Simulation summary

FeGaTeO6 [P-31c] by r²SCANh -> site magnetic moment (max.) 4.10 μ_B, net magnetization 0.00 T, energy gain of the FM state over the most stable alternative spin configuration -21 meV per magnetic atom
Ni2Pd3 [C2/m] by r2SCAN -> site magnetic moment (max.) 1.05 μ_B, net magnetization 0.48 T, absolute value of the spin polarization at E_F 72 %, energy gain of the FM state over the most stable alternative spin configuration 47 meV per magnetic atom
sodium titanium disulfide [P63/mmc] by r2SCAN (remark: the magnetic order is undecided) -> site magnetic moment (max.) 0.76 μ_B, net magnetization 0.00 T, absolute value of the spin polarization at E_F 0.00 %, energy gain of the FM state over the most stable alternative spin configuration -2 meV per magnetic atom
FeAl6Ge2 [P-62m] by r2SCAN (remark: the magnetic order is undecided) -> site magnetic moment (max.) 1.01 μ_B, net magnetization 0.00 T, absolute value of the spin polarization at E_F 0.00 %, energy gain of the FM state over the most stable alternative spin configuration -3 meV per magnetic atom
α′-NaV2O5 by r²SCAN+U -> site magnetic moment (max.) 0.39 μ_B, net magnetization 0.00 T, energy gain of the FM state over the most stable alternative spin configuration -8 meV per magnetic atom
MgTi3O4 [P-1] by r²SCAN+U -> site magnetic moment (max.) 0.88 μ_B, net magnetization 0.00 T
Ag2CuO4 [I41/a] by r²SCAN+U+rVV10 -> site magnetic moment (max.) 0.65 μ_B, net magnetization 0.00 T, energy gain of the FM state over the most stable alternative spin configuration -5 meV per magnetic atom
NiAs-type manganese monoantimonide by r2SCAN -> site magnetic moment (max.) 3.88 μ_B, net magnetization 1.00 T, absolute value of the spin polarization at E_F 4 %, energy gain of the FM state over the most stable alternative spin configuration 80 meV per magnetic atom; vs experiment: ordered moment 3.3 μB (NiAs type, powder, for Mn, 293 K, magnetic form factor extrapolated to zero scattering vector, neutron diffraction), saturation magnetisation 0.892 T (hexagonal)
SrFeO2 [Cmcm] by r2SCAN -> site magnetic moment (max.) 3.29 μ_B, net magnetization 0.00 T, energy gain of the FM state over the most stable alternative spin configuration -111 meV per magnetic atom; vs experiment: SrFeO2 (P4/mmm): ordered moment 3.6 μB (for Fe, 10 K, neutron powder diffraction)
TaSe [P1] by r²SCAN+rVV10 (remark: the magnetic order is undecided) -> site magnetic moment (max.) 0.36 μ_B, net magnetization 0.01 T, absolute value of the spin polarization at E_F 2 %, energy gain of the FM state over the most stable alternative spin configuration -1 meV per magnetic atom
PtTiF4 [P21/c] by r²SCAN+U (remark: the magnetic order is undecided) -> site magnetic moment (max.) 0.06 μ_B, net magnetization 0.00 T, absolute value of the spin polarization at E_F 27 %, energy gain of the FM state over the most stable alternative spin configuration 3 meV per magnetic atom
MnFeRu4Sn2 [P4/mmm] by r2SCAN -> site magnetic moment (max.) 3.67 μ_B, net magnetization 0.00 T, absolute value of the spin polarization at E_F 0.00 %, energy gain of the FM state over the most stable alternative spin configuration -12 meV per magnetic atom
2H-niobium(IV) selenide by r²SCAN+rVV10 (remark: the magnetic order is undecided) -> site magnetic moment (max.) 0.54 μ_B, net magnetization 0.15 T, absolute value of the spin polarization at E_F 55 %, energy gain of the FM state over the most stable alternative spin configuration 2 meV per magnetic atom
ZnRuF7 [C2/c] by r²SCAN+rVV10 -> site magnetic moment (max.) 1.53 μ_B, net magnetization 0.00 T, energy gain of the FM state over the most stable alternative spin configuration -3 meV per magnetic atom
TiV2O4 [P-1] by r²SCAN+U -> site magnetic moment (max.) 1.77 μ_B, net magnetization 0.00 T, energy gain of the FM state over the most stable alternative spin configuration -69 meV per magnetic atom
MgZn2CoTe4 [I-42m] by r2SCAN -> site magnetic moment (max.) 2.35 μ_B, net magnetization 0.00 T, energy gain of the FM state over the most stable alternative spin configuration -18 meV per magnetic atom